First-principles data

[r²SCAN+D3(BJ)] rhombohedral HIOZr in R-3m: lowest optical phonon at the zone centre (negative if imaginary) = 56.08 cm⁻¹
[DFT-LDA] orthorhombic CsTe3V in C222_1, on the lattice of CsVSe3: density of states within about 0.2 eV of the Fermi level = 0.298 states/eV per atom
[PET-OMat-S (machine-learned potential)] FeIr9Cu2 in P4/mmm: formation energy = 0.1 eV per atom
[HSE06 hybrid DFT] orthorhombic LaNdPt6Rh4 in Immm (remark: doubtful: it includes the strain energy of another functional's geometry): energy of mixing from LaRh2Pt3 and NdRh2Pt3 in the Cmmm structure = 90.42 meV/atom
[r²SCAN with HSE06 band edges] triclinic Cu2O4W in P-1, C incorporated on the O sublattice, site 2i at 0.13 0.66 0.6, in the growth that favours it most: formation energy with Fermi level at valence band top (charge 0) = 5.30 eV, formation energy with Fermi level at valence band top (charge -1) = 6.24 eV, formation energy with Fermi level at valence band top (charge -2) = 7.98 eV
[HSE06 hybrid DFT] monoclinic As4B2GeO13Si in P2_1: static dielectric constant = 4
[r2SCAN meta-GGA] SrAu5Al in I-4m2: mean Bader basin volume (Sr) = 16.8 Å³, mean Bader basin volume (Au) = 22.2 Å³, mean Bader basin volume (Al) = 9.4 Å³
[AM05] Ti7NbN8 in R-3m, Bi substituting for Ti (site 1 of 4), 14.3% Bi: density of states within about 0.4 eV of the Fermi level = 0.375 states/eV per atom
[HSE06 hybrid DFT] trigonal Al5La4O18OsSr2 in P-3: calculated least direct gap = 2.61 eV, density = 6.74 g/cm³, energy above competing phases = 6 meV/atom
[HSE06 hybrid DFT] triclinic FeRu2(CO)6Cl6·8H2O in P-1: calculated band gap = 2.8 eV
[vdW-DF-cx] hP12-tungsten diboride in P6_3/mmc: bulk modulus = 330 GPa; vs measured: bulk modulus = 349 GPa (powder, ultrasonic)
[r²SCAN+D3(BJ)] trigonal ordered Cd0.125Mg0.875O in P3m1: static dielectric constant = 6
[r²SCAN+rVV10] a-Al2O3-B2O3-Na2O-SiO2 (molar ratio 48.6:23.9:11:16.5) (remark: a learned potential made the glass; this method failed its lab check; its conductivities tend to be low): Allen-Feldman thermal conductivity at 300 K = 0.920 W/(m K), thermal diffusivity at 300 K = 0.434 mm²/s
[r²SCAN+rVV10] monoclinic C6H8Cl2N2O2Zn in Pc: bulk modulus = 17 GPa
[HSE06 hybrid DFT] trigonal Cs2Fe2HfO11P2 in P321: calculated least direct gap = 4.58 eV, density = 4.31 g/cm³, energy above competing phases = 52 meV/atom
[mTASK] hexagonal BaCdOS in P6_3mc: electron effective mass = 0.34 electron masses
[r2SCAN meta-GGA] orthorhombic NiOTi3 in Cmcm, (130) face, no spin: surface energy = 1.9 J/m²
[r²SCAN+rVV10] monoclinic Fr4O4Rh in C2/m: formation energy = -1.3 eV per atom
[evGW@r²SCAN] triclinic Br2Cu2HgI2 in P1: calculated smallest direct gap = 1.764 eV
[HSE06 with spin–orbit coupling] monoclinic VP2 (vanadium diphosphide) in C2/m: undoped carriers of each sign (300 K) = 1.4e+20 per cm³, undoped carriers of each sign (600 K) = 1.9e+20 per cm³, undoped carriers of each sign (900 K) = 2.8e+20 per cm³
[r2SCAN meta-GGA] Na2Cd3(P2O7)2 in P-1: volume = 12 Å³ per atom; vs measured: volume = 12.42 Å³/atom (diffraction)
[r²SCAN+U+rVV10] cubic Br6MnRb2Sn in Fm-3m: mean Bader charge (Rb) = 0.89 e, mean Bader charge (Mn) = 1.34 e, mean Bader charge (Sn) = 1.22 e, mean Bader charge (Br) = -0.72 e
[r2SCAN meta-GGA] La2FeAlO6 in I4/m, +1.5% biaxial strain in the (001) plane (remark: not the ground state; doubtful: two programs disagree under PBEsol): largest spin moment on one atom = 4.025 μB, energy relative to the unstrained cell = 4.982 meV/atom
[r2SCAN meta-GGA] orthorhombic Ta2O5 (ditantalum pentoxide) in Pmmn, (010) face: surface energy = 0.8 J/m²
[r2SCAN meta-GGA] hexagonal B6Ti2V in P6/mmm: volume = 8 Å³ per atom
[vdW-DF2] triclinic CdMg3S2Se2Te4Zn4 in P1 (remark: doubtful: it includes the strain energy of another functional's geometry): energy of mixing from Zn2Cd2SSeTe2 and Mg2Zn2SSeTe2 in the P-4 structure = 0.135 meV/atom
[r2SCAN meta-GGA] Ruddlesden–Popper Ir2O7Sr3 in I4/mmm: log moment slope with log volume = 1.19
[r²SCAN with spin–orbit coupling] V2CoPd6 in Fmmm: spin magnetisation = 0.13 T
[r²SCAN+rVV10] beta-InSe in P63/mmc: formation energy = -0.7 eV per atom; vs measured: InSe (phase not stated): formation enthalpy = -28 kcal/mol (298 K)
[HSE06 hybrid DFT] bixbyite scandium sesquioxide: formation energy = -3.7 eV per atom; vs measured: formation enthalpy = -1918.8 kJ/mol, or -3.9774 eV/atom (298 K)
[r2SCAN meta-GGA] CrIr5P in P4/mmm: magnetic moment = 0.2 μB per atom
[r²SCAN+U] TaV2O6 in Amm2, Ta 4f7/2 core level: binding energy from the valence band top = 25.36 eV